PtGeF6 in C2/m by r²SCAN+rVV10 -> ΔE_f -2.02 eV atom⁻¹
sodium magnesium zirconium selenide (Na2MgZrSe4) in P2/m by DFT (r2SCAN) -> ΔE_f -1.52 eV atom⁻¹
intermetallic SrAg6Au6 in Immm by DFT (r2SCAN) -> ΔE_f -0.21 eV atom⁻¹
cesium copper oxide (CsCuO2) in Cmcm by r²SCAN+U -> ΔE_f -1.12 eV atom⁻¹
intermetallic Sc2FeAl4Ga2 in I4/mmm by DFT (r2SCAN) -> ΔE_f -0.44 eV atom⁻¹
Eu2AtBr3 in P6_3mc by r²SCAN+rVV10 -> ΔE_f -2.09 eV atom⁻¹
CsScP2Se4S3 in C2 by r²SCAN+rVV10 -> ΔE_f -0.89 eV atom⁻¹
Gd2CBr2 in P-3m1 by r²SCAN+rVV10 -> ΔE_f -1.46 eV atom⁻¹
CuInS2 in P3m1 by DFT (r2SCAN) -> ΔE_f -0.55 eV atom⁻¹ [measured: CuInS2 (I-42d): formation enthalpy -0.574 eV per atom (from 902 to 1,110 K, by Knudsen-cell mass spectrometry)]
AuNiS2 in C2/c by DFT-PBEsol -> ΔE_f -0.26 eV atom⁻¹
bismuth indium sulfide (BiInS3) in Ama2 by r²SCAN+rVV10 -> ΔE_f -0.55 eV atom⁻¹
Cs2La6N2Te7 in C2/m by r²SCAN+rVV10 -> ΔE_f -1.81 eV atom⁻¹
iron chromium oxide (Fe2CrO5) in Cmcm by r²SCAN+U -> ΔE_f -1.76 eV atom⁻¹
Fe2Sc2GeSiC in Cm by DFT (r2SCAN) -> ΔE_f -0.55 eV atom⁻¹
intermetallic MgZr4Co5 in P4/mmm by DFT (r2SCAN) -> ΔE_f -0.23 eV atom⁻¹
Nb2CSb2 in R-3m by r²SCAN+rVV10 -> ΔE_f -0.40 eV atom⁻¹
ZrTaSe2Te2 in P-3m1 by OFR2 (remark: doubtful: it includes the strain energy of another functional's geometry) -> ΔE_f -0.92 eV atom⁻¹
calcium indium copper sulfide (CaInCuS3) in Cmcm by DFT-PBEsol -> ΔE_f -0.97 eV atom⁻¹
In2Ge3SiS2 in P3m1 by r²SCAN+rVV10 -> ΔE_f -0.34 eV atom⁻¹
In3B3N4P2 in P3m1 by r²SCAN+rVV10 -> ΔE_f 0.02 eV atom⁻¹
platinum indium germanide (PtIn6Ge2) in P-62m by DFT (r2SCAN) -> ΔE_f -0.10 eV atom⁻¹
intermetallic TiWCoAg in Pm by hybrid DFT (HSE06) (remark: doubtful: it includes the strain energy of another functional's geometry) -> ΔE_f 0.37 eV atom⁻¹
thallium zinc molybdenum fluoride (TlZnMoF6) in Imma by r²SCAN+U -> ΔE_f -2.55 eV atom⁻¹
calcium gallium selenide (Ca2GaSe4) in P2_1/c by DFT-PBEsol -> ΔE_f -1.31 eV atom⁻¹
MgAl2O4 (magnesium aluminum oxide) in P2_1/m by DFT (r2SCAN) -> ΔE_f -3.16 eV atom⁻¹ [measured: MgAl2O4 (Fd-3m): formation enthalpy -2310.4 kJ/mol (298 K)]
nickel tin fluoride (NiSn2F6) in P-3 by r²SCAN+U+rVV10 -> ΔE_f -2.29 eV atom⁻¹
intermetallic La2PdSn3 in Cm by DFT (r2SCAN) -> ΔE_f -0.82 eV atom⁻¹
intermetallic Sr6Ca5 in Immm by DFT (r2SCAN) -> ΔE_f 0.08 eV atom⁻¹
rubidium sodium yttrium chloride (RbNaY2Cl8) in P2/m by r²SCAN+rVV10 -> ΔE_f -2.50 eV atom⁻¹
ZrSn2S4Se2 in P3m1 by rVV10 -> ΔE_f -0.80 eV atom⁻¹
Nb2O5 (niobium(V) oxide) in C2/m by DFT (LDA) (remark: doubtful: it includes the strain energy of another functional's geometry) -> ΔE_f -2.90 eV atom⁻¹ [measured: Nb2O5 (phase not stated): formation enthalpy -1901 kJ/mol (298 K)]
tantalum platinum sulfide (Ta2PtS6) in C2/m by r²SCAN+rVV10 -> ΔE_f -0.99 eV atom⁻¹